First-principles data

Ca4Po3Te in Pm-3m by PET-MAD-S 1.6 (machine-learned potential) -> formation energy -1.70 eV/atom
monoclinic CuBi₂CaBa₂F₁₄ in C2/c, monoclinic by r2SCAN+U -> field gradient Vzz (Ba) -8.18 ×10²¹ V/m², field gradient's asymmetry (Ba) 0.18, quadrupole coupling size (Ba) 46.7 MHz, highest NQR line (Ba) 23.5 MHz, field gradient Vzz (Ca) -2.62 ×10²¹ V/m², field gradient's asymmetry (Ca) 0.36
hexagonal ZnCu₂Sc in P6₃/mmc, hexagonal by r2SCAN -> shear modulus 40.9 GPa, Young's modulus 109 GPa, Poisson ratio 0.33, density 6.55 g/cm³, hydrostatic bulk modulus 110 GPa, universal anisotropy index 0.20
tetragonal Ni₄Co₃W in I4/mmm, tetragonal by r2SCAN with spin–orbit coupling -> spin magnetisation 0.84 T
monoclinic NpMnBa₂S₆ in C2/m, monoclinic by r2SCAN shifted to the HSE06 gap -> calculated onset above band gap 0.15 eV, onset of direct absorption at 10 per μm 0.76 eV, direct absorption at 589 nm 32 per μm, efficiency of an ideal solar cell 0.5 μm thick by direct absorption 5.3 %
(010) monoclinic Hf₅ScN₅ surface in C2/m, monoclinic by r2SCAN -> work function 2.66 eV
rhombohedral Ir₃YSi₇ in R3̄c, rhombohedral by HSE06 -> calculated band gap 0.21 eV
tetragonal CuLiH in P4/mmm, tetragonal by PET-OMat-S (machine-learned potential) (remark: doubtful: it relaxed to a cell whose proportions differ from the given one's by over 8%) -> bulk modulus 68 GPa
(100) cubic EuKCs₂F₆ surface in Fm3̄m, cubic by r2SCAN+rVV10 -> surface energy 0.40 J/m2
hexagonal AgCuSr₂Sb₂ in P6̄m2, hexagonal by r2SCAN+rVV10 -> energy above hull 21 meV/atom, cohesive energy 3.63 eV/atom, density 6.06 g/cm³, formation energy with spin-orbit coupling -0.829 eV/atom
rhombohedral cesium germanium iodide in R3m, rhombohedral by revTPSS -> lattice constant a 8.421 Å, lattice constant c 10.685 Å [experiment: a = 8.358, c = 10.61 Å (293 K, diffraction)]
tetragonal Zn₄O₃S in I4̄2m, tetragonal by HSE06 -> electronic permittivity 4.32, refractive index 2.08, birefringence 0.023, reflectance below the gap 0.123, electronic polarisability 13.5 Å³ per formula unit
monoclinic SnPtSe₄ in P2/m, monoclinic by r2SCAN+rVV10 -> rms displacement along one axis at 298 K (Pt) 0.082 Å, rms displacement along one axis at 298 K (Sn) 0.101 Å, rms displacement along one axis at 298 K (Se) 0.096 Å
monoclinic scandium(III) selenide in C2/m, monoclinic, CB electrons by r2SCAN with spin–orbit coupling (remark: The undoped crystal's own electrons and holes change the coefficient by 10 μV/K or more up to 10¹⁸ per cm³ at 900 K, and the second set's often at heavier doping and lower temperature too. Those values hang on the gap, and on giving electrons and holes the same relaxation time. r2SCAN usually makes a gap too narrow. HSE06 gives these bands a gap of 1.24 eV) -> Seebeck coefficient at 300 K (doping 1e+18 per cm³) -508 μV/K, Seebeck coefficient at 300 K (doping 1e+19 per cm³) -315 μV/K, Seebeck coefficient at 300 K (doping 1e+20 per cm³) -144 μV/K, Seebeck coefficient at 300 K (doping 1e+21 per cm³) -33 μV/K
triclinic V₂MgO₄ in P1, triclinic by r2SCAN+U shifted to the HSE06 gap -> calculated onset above band gap 0.26 eV, onset of direct absorption at 10 per μm 3.05 eV, direct absorption at 589 nm 0.00 per μm, efficiency of an ideal solar cell 0.5 μm thick by direct absorption 6.2 %
half-Heusler PdZrGe by HSE06 -> calculated widest gap near the Fermi level 0.882 eV, calculated gap between filled and empty levels 0.882 eV
monoclinic CuCr₃P₄O₁₆ in Pm, monoclinic, 300 K by r2SCAN+U -> median free path (heat carriers) 70 nm, median speed (heat carriers) 3.8 km/s, median lifetime (heat carriers) 18 ps
monoclinic CmI₂Cl in C2/m, monoclinic by r2SCAN+rVV10 -> energy above hull 57 meV/atom, cohesive energy 3.93 eV/atom, density 5.35 g/cm³, net moment 0.00 μB per formula unit, formation energy with spin-orbit coupling -1.814 eV/atom
monoclinic Ti₁₅Te₁₁Br in Cm, monoclinic by PBEsol+DMFT -> largest lasting moment of a d shell in the paramagnet 0.363 μB, largest instantaneous moment of a d shell 1.743 μB
monoclinic SnThTl₂S₄ in P2/m, monoclinic by r2SCAN -> lowest optical phonon at the zone centre (negative if imaginary) 23.93 cm⁻¹, mean electronic relative permittivity 8.533, long-wavelength refractive index (mean over directions) 2.921
trigonal Bi₂Mg₂Ca in P3̄m1, trigonal, Mg vacancy defect, in the growth regime where the defect forms most readily by r2SCAN+rVV10 with HSE06 band edges -> formation energy with Fermi level in mid gap 0.45 eV
tetragonal Ag₂CuY₃ in P4/mmm, tetragonal by r2SCAN -> permittivity at 633 nm (ε1) -3.8, permittivity at 633 nm (ε2) 6.4
tetrabasic lead sulfate (Pb₅O₄(SO₄)) by r2SCAN -> electron effective mass 0.75 m_e
orthorhombic GdBS₃ in Pna2₁, orthorhombic by PBEsol, at the ground state's structure -> estimated depth of Ce³⁺'s 5d level below the conduction band 0.29 eV